DFT results

Task: estimate the DFT (r2SCAN) result for YThPt$_6$ [P4/mmm].
Answer: states at the Fermi level per eV per atom of its element (Y 4d) 0.15, states at the Fermi level per eV per atom of its element (Th 6d) 0.15, states at the Fermi level per eV per atom of its element (Th 5f) 0.046 and states at the Fermi level per eV per atom of its element (Pt 5d) 0.36

Task: estimate the r2SCAN+rVV10 shifted to the HSE06 gap result for Ag$_2$PtI$_6$ [P-31m].
Answer: computed onset above band gap 0.16 eV, onset of direct absorption at 10 per μm 1.72 eV, direct absorption at 589 nm 11 per μm and efficiency of an ideal solar cell 0.5 μm thick by direct absorption 28.6 %

Q: What does DFT (r2SCAN) give for YAg$_2$Ga$_2$ [P4/nmm]?
A: The field gradient Vzz (Y) is 3.88 ×10²¹ V/m² and the field gradient's asymmetry (Y) is 0.00.

Q: What does HISS give for a cadmium dopant on an indium site (site 2 of 4) in In$_4$Au$_3$SnBi [P3m1] (1 of 16 replaced)?
A: The density of states within about 0.4 eV of the Fermi level is 0.299 states/eV per atom.

Task: estimate the r2SCAN+rVV10 result for a Sn (100) coating on Li$_3$PO$_4$ (110) (remark: this method failed a lab check: a work of adhesion's change between two substrates).
Answer: work of separation 0.28 J/m², work of adhesion (at most twice the metal's surface energy) 0.28 J/m² and contact angle 122 degrees

Task: estimate the DFT (r2SCAN) result for Mg$_3$Ag$_2$ [I4/mmm].
Answer: reflectance (450 nm) 79 %, reflectance (550 nm) 79 %, reflectance (633 nm) 76 % and reflectance (650 nm) 75 %

Q: What does DFT (r2SCAN) give for Sc3P2Te [P63/mmc]?
A: The formation energy is -1.7 eV per atom.

Task: estimate the r2SCAN+rVV10 result for a-La$_{0.47}$Al$_{0.28}$Hf$_{0.25}$O$_{0.746}$N$_{0.586}$ (remark: a learned potential made the glass; this method failed its lab check; its conductivities tend to be low).
Answer: Allen-Feldman thermal conductivity at 300 K 0.708 W/(m K) and thermal diffusivity at 300 K 0.333 mm²/s

Q: What does DFT (r2SCAN) give for Ga$_5$P$_2$As$_3$ [Imm2]?
A: The volume is 22 Å³ per atom.

Q: What does r2SCAN+rVV10 with HSE06 band edges give for Se on Bi's site in LaBi3Se6 [P21/m] (site 2e at 0.97 0.25 0.69) (remark: further charges may be stable)?
A: The zero phonon line (electron capture at charge +1) is 0.83 eV, the relaxation energy (electron capture at charge +1) is 0.50 eV, the mean phonon energy (electron capture at charge +1) is 14 meV, the lower bound on the Huang Rhys factor (electron capture at charge +1) is 36.4 and the classical barrier to nonradiative capture (electron capture at charge +1) is 0.05 eV.

Q: What does r2SCAN+rVV10 give for C26H37ClO6SSi [P1]?
A: The field gradient Vzz (Si) is 5.10 ×10²¹ V/m², the field gradient's asymmetry (Si) is 0.15, the field gradient Vzz (S) is 1.71 ×10²¹ V/m², the field gradient's asymmetry (S) is 0.65, the quadrupole coupling size (S) is 2.87 MHz and the highest NQR line (S) is 1.53 MHz.

Task: estimate the r2SCAN+rVV10 result for InAlNbTe$_5$ [P2$_1$] (remark: the magnetic order is undecided).
Answer: largest atomic moment 0.68 μB, magnetisation 0.04 T, size of the spin polarisation at Fermi level 36 % and lead of parallel spins over the best other order 0.0 meV per magnetic atom

Q: What does DFT (r2SCAN) give for MgTa$_4$Pt$_5$ [P4/mmm]?
A: The shear modulus is 116 GPa, the Young's modulus is 296 GPa, the Poisson ratio is 0.28, the density is 17.9 g/cm³, the hydrostatic bulk modulus is 226 GPa and the universal anisotropy index is 0.83.

Q: What does DFT (r2SCAN) give for a neutral oxygen vacancy (site 1 of 4) in tavorite-type LiNiSO$_4$F (supercell of 32 atoms)?
A: The net spin moment of the cell is 0.000 μB and the largest spin moment on one atom is 1.726 μB.

Q: What does DFT (r2SCAN) give for tetragonal Sr2NdCu2NbO8 [I4/mcm]?
A: The mean electron effective mass is 1.00 electron masses.

Task: estimate the DFT (r2SCAN) result for MnCoSi$_2$ [P4/mmm].
Answer: permittivity at 633 nm (ε1) 4.3 and permittivity at 633 nm (ε2) 20

Q: What does DFT (r2SCAN) give for La$_5$Y$_3$S$_8$ [R-3m]?
A: The resistivity times mean free path along worst axis is 13.6 ×10⁻¹⁶ Ω m².

Q: What does DFT (r2SCAN) give for MgRu$_2$Si$_2$ [P4/mbm]?
A: The interband ε2 (3 eV) is 8.7 and the interband ε2 (5 eV) is 7.1.

Q: What does r2SCAN with HSE06 band edges give for interstitial H in CuMg2GaSe4 [I-42m] (remark: further charges may be stable)?
A: The zero phonon line (hole capture at charge -1) is 1.25 eV, the relaxation energy (hole capture at charge -1) is 0.37 eV, the mean phonon energy (hole capture at charge -1) is 33 meV, the classical barrier to nonradiative capture (hole capture at charge -1) is 0.52 eV, the emission peak if radiative (hole capture at charge -1) is 0.88 eV and the emission width at 300 K (hole capture at charge -1) is 0.35 eV.

Q: What does DFT (r2SCAN) give for Sc$_{12}$FeAl$_3$ [Cmmm]?
A: The volume is 22 Å³ per atom.

Q: What does rVV10 give for In2Se5S [P1]?
A: The volume is 29 Å³ per atom.

Q: What does DFT (r2SCAN) give for NbMo$_2$ [I4/mmm]?
A: The volume is 16 Å³ per atom.

As measured, PbO (P4/nmm) has a smallest direct gap of 2.84 eV (300 K, optical absorption).
Task: estimate the PBE0 result for PbO [P4/nmm].
Answer: computed least direct gap 3.50 eV

Q: What does HSE06+SOC give for free carriers (electrons) in In$_2$F$_3$ [C2/m]?
A: The Seebeck coefficient at 900 K (doping 1e+18 per cm³) is -586 μV/K, the Seebeck coefficient at 900 K (doping 1e+19 per cm³) is -389 μV/K, the Seebeck coefficient at 900 K (doping 1e+20 per cm³) is -202 μV/K and the Seebeck coefficient at 900 K (doping 1e+21 per cm³) is -70 μV/K.

Q: What does r2SCAN+SOC give for hole carriers in Al(SO$_4$)(OH) [C2/c]?
A: The Seebeck coefficient at 600 K (doping 1e+18 per cm³) is 783 μV/K, the Seebeck coefficient at 600 K (doping 1e+19 per cm³) is 585 μV/K, the Seebeck coefficient at 600 K (doping 1e+20 per cm³) is 387 μV/K and the Seebeck coefficient at 600 K (doping 1e+21 per cm³) is 190 μV/K.

Task: estimate the MS1 result for Ag$_3$AlGa$_2$O$_6$ [C2/m] (+1% [001] uniaxial strain).
Answer: energy relative to the unstrained cell 0.795 meV/atom and uniaxial stress, positive in tension 2.405 GPa

Task: estimate the DFT (r2SCAN) result for CrSi2-type HfSn$_2$.
Answer: formation energy -0.3 eV per atom

Q: What does r2SCAN+rVV10 give for Cu$_2$SnPS$_4$F [P2$_1$/c] (NM calculation)?
A: The volume is 19 Å³ per atom.

Task: estimate the DFT (r2SCAN) result for Tm$_2$Ru$_3$Ge$_5$ [Ibam].
Answer: reflectance (450 nm) 45 %, reflectance (550 nm) 45 %, reflectance (633 nm) 43 % and reflectance (650 nm) 43 %

Task: estimate the DFT (r2SCAN) result for MgLa$_3$Y$_2$ [P4/mmm] (-1.5% [110] uniaxial strain) (remark: doubtful: it relaxed to a cell whose proportions differ from the given one's by over 8%).
Answer: lowest optical phonon at the zone centre (negative if imaginary) 47.91 cm⁻¹

Q: What does r2SCAN with HSE06 band edges give for the molybdenum self-interstitial in β-MgMoO$_4$ [C2/m]?
A: The transition level above valence band (+5/+4) is 0.72 eV, the transition level below conduction band (+5/+4) is 4.47 eV, the transition level above valence band (+4/+3) is 1.48 eV and the transition level below conduction band (+4/+3) is 3.71 eV.

Q: What does hybrid DFT (HSE06) give for F-43m BP(110) on F-43m GaN(110) (remark: this method missed its lab check)?
A: The conduction offset (film less substrate) is 1.03 eV.